Simulation summary

ordered Ge0.5Sn0.5Se0.75Te0.25 (P4mm)
functional: HSE06
remark: doubtful: it includes the strain energy of another functional's geometry
ΔHf: -0.23 eV atom⁻¹

Sc2Ni3Rh3B4 (Cmmm)
functional: PBEsol
polycrystalline shear wave velocity: 4.034 km/s
θD from the mean sound velocity: 594.4 K

SrLa3SbSe4 (Pnma)
functional: r2SCAN
calculated density: 5.56 g/cm^3
energy of cohesion: 4.98 eV atom⁻¹
D(EF): 0.03 per eV per atom

Nb2AuSn (P4/mmm)
functional: r2SCAN
N(EF) with SOC: 0.43 per eV per atom

Zr2CSb (R-3m)
functional: r2SCAN
zz component of the Zr electric-field-gradient tensor in its principal axis system: 2.22 ×10²¹ V/m²
quadrupole asymmetry parameter for zirconium: 0.00
modulus of the zirconium nuclear quadrupole coupling e²Qq/h: 9.45 MHz
highest NQR transition frequency for Zr: 2.83 MHz
zz component of the C electric-field-gradient tensor in its principal axis system: 0.11 ×10²¹ V/m²
quadrupole asymmetry parameter for carbon: 0.00

Co4Si (I4/m), -0.5% uniaxial strain along [001]
functional: MACE-MPA-0 (machine-learned potential)
remark: without LO-TO splitting
highest-frequency Γ mode without LO–TO splitting: 268 cm^-1

corundum-type In2O3
functional: r2SCAN shifted to the HSE06 gap
no(589 nm): 2.10
nc(589 nm): 2.05
observed: In2O3 (Ia-3): refractive index = 2.0778 (at 643.8 nm, minimum-deviation prism); In2O3 (cubic, Tl2O3 type, Ia-3): refractive index = 2.08 (at 589.3 nm)

ThCr2Si2-type SrPd2Sb2 (I4/mmm), neutral Pd vacancy, Pd-rich
functional: r2SCAN
energy of formation: 0.83 eV

Zr2TiAu (P42/mmc)
functional: r2SCAN
ρ × λ (worst axis): 23.1 ×10⁻¹⁶ Ω m²

Co3Sb(PO4)4 (Pm)
functional: r2SCAN+U
P 3p PDOS per atom integrated over occupied states: 1.1
P 3p-band center vs. VBM (occupied states): -6.22 eV
O 2p PDOS per atom integrated over occupied states: 5.0
O 2p-band center vs. VBM (occupied states): -4.17 eV

CuC10O2N2H8S2 (P-1)
functional: r2SCAN+rVV10
hole effective mass at 9° from the normal to the bc plane: 2.7 m₀
hole mass 11° off the c-axis: 14 m₀
hole effective mass at 10° from the normal to the ac plane: 23 m₀

BiInS2 (R-3m)
functional: r2SCAN+rVV10
average Bader volume of Bi: 34.3 Å³
average Bader volume of In: 14.5 Å³
average Bader volume of S: 26.3 Å³

V3Al (P4/mmm)
functional: r2SCAN
g(EF): 0.41 per eV per atom

Cd3Be5Se4Te4 (R3m)
functional: r2SCAN
average volume per atom: 24.2 Å³/atom

EuAl3(BO3)4 (C2)
functional: r2SCAN
root-mean-square displacement of europium atoms along a at 298 K: 0.076 angstrom
square root of the b-axis mean-square displacement of Eu at 298 K: 0.080 angstrom
root mean square atomic displacement (Eu, ∥ c, 298 K): 0.072 angstrom
root-mean-square displacement of aluminum atoms along a at 298 K: 0.060 angstrom
square root of the b-axis mean-square displacement of Al at 298 K: 0.058 angstrom
root mean square atomic displacement (Al, ∥ c, 298 K): 0.061 angstrom

Ca2AgGa (Fm-3m)
functional: r2SCAN
orbital-resolved DOS at EF for Ca 3d (eV⁻¹ per Ca atom): 0.42
orbital-resolved DOS at EF for Ag 4d (eV⁻¹ per Ag atom): 0.071
orbital-resolved DOS at EF for Ga 4s (eV⁻¹ per Ga atom): 0.014
orbital-resolved DOS at EF for Ga 4p (eV⁻¹ per Ga atom): 1.16